The atomic electron affinity of argon (Ar) is not positive, as its atom forms no stable anion. The atomic electron affinity of mercury (Hg) is not positive, as its atom forms no stable anion. The measured atomic electron affinity of antimony (Sb) is 101 kJ/mol. What is the atomic electron affinity of hydrogen (H)? It is 73 kJ/mol.